First-principles data

Q: What does PBE+D3(BJ) give for a sheet of La2PI2 (space group P-3m1) (3 layers) (remark: doubtful)?
A: The cleavage energy is 0.24 J m-2.

Experiment gives unstrained ScSe (Fm-3m) a volume of 20.09 Å³/atom (diffraction).
Task: estimate the r2SCAN result for NaCl-type scandium monoselenide (+0.75% [110] uniaxial strain).
Answer: atomic volume 20.4 Å3/atom

Task: estimate the r2SCAN result for L12 LuAl3.
Answer: electron-phonon resistivity at 300 K 7.0 uOhm cm

Task: estimate the PBE result for MnFe2ZrTe2 (space group P-4m2).
Answer: atomic volume 17.9 Å3/atom

In the lab, RbAuTe (P63/mmc) shows a = 4.681, c = 10.375 Å (diffraction).
Q: What does PBEsol give for RbAuTe (space group P63/mmc)?
A: The volumetric mass density is 6.894 g/cm3, the average distance from each atom to its closest neighbor is 3.053 angstrom, the cell parameter a is 4.685 angstrom, the cell length c is 10.39 angstrom and the ⟨dNN⟩ (Rb site, 12-fold coordination) is 3.750 angstrom.

Q: What does PET-OMAD-S (machine-learned potential) give for AgAl (space group P-3m1)?
A: The bulk modulus B0 is 99 GPa.

Q: What does r2SCAN give for Li4CoCu7Si4 (space group P-43m)?
A: The atomic volume is 11.4 Å3/atom.

Task: estimate the PBEsol result for ScAlN2 (space group P4/mmm) (+3.6% [110] uniaxial strain).
Answer: Poisson's ratio (Hill) 0.181, longitudinal wave velocity of the polycrystalline aggregate 10.23 km/s, transverse sound velocity vt of the polycrystalline aggregate 6.380 km/s and elastic Debye temperature θD 967.6 K

Q: What does Stillinger-Weber (force field) give for CdZnS2 (space group P-4m2) (-1.2% isotropic strain within the (001) plane)?
A: The softest optical mode frequency at q = 0 (negative if unstable) is 133.4 cm-1.

Q: What does r2SCAN+rVV10 give for Ba2AgO2Cl (space group P63/mmc)?
A: The volumetric mass density is 4.86 g/cm3, the energy above the convex hull of competing phases is 29 meV atom⁻¹ and the cohesion energy is 4.71 eV per atom.

Q: What does PBEsol give for Ca2AsBr (space group R-3m)?
A: The softest optical mode frequency at q = 0 (negative if unstable) is 67.46 cm-1, the direction-averaged optical dielectric constant is 6.276, the isotropic average of the lattice thermal conductivity tensor at room temperature is 1.617 W/(m K), the κ_lat ⊥ c at room temperature is 1.808 W/(m K), the lattice contribution to the c-axis thermal conductivity at room temperature is 1.235 W/(m K) and the average lattice thermal conductivity of the isotopically pure crystal at room temperature is 1.628 W/(m K).

Q: What does r2SCAN+D4 give for S6Cl2 (space group C2)?
A: The net spin moment is 0.00 Bohr magnetons per atom.

Task: estimate the HSE06@PBE result for antifluorite lithium selenide.
Answer: calculated bandgap energy 3.77 eV

Q: What does r2SCAN give for NiAs-type nickel antimonide?
A: The electrical resistivity due to phonon scattering at room temperature in the direction of highest conductivity, calculated with r²SCAN is 7.65 uOhm cm, the maximum-to-minimum directional resistivity ratio from the r²SCAN functional is 1.3, the ρph(77 K) from Ziman's formula with r2SCAN is 1.41 uOhm cm, the phonon-limited temperature coefficient of resistivity α (r2SCAN, 300 K) is 0.36 % per K, the r2SCAN Drude scattering time τ at room temperature is 14.2 fs and the ħω_p (r²SCAN) is 6.44 eV.

Measurements on ZrBr2 (phase not stated) find a density of 5 g/cm³.
Q: What does r2SCAN+rVV10 give for ZrBr2 (space group R3m)?
A: The volumetric mass density is 5.59 g/cm3, the energy above the convex hull of competing phases is -64 meV atom⁻¹ and the cohesion energy is 4.50 eV per atom.

Task: estimate the HSE03 result for MgCd4O5 (space group Cm) (+1% [010] uniaxial strain) (remark: doubtful: it includes the strain energy of another functional's geometry).
Answer: E(ε) − E(0) 0.028 meV atom⁻¹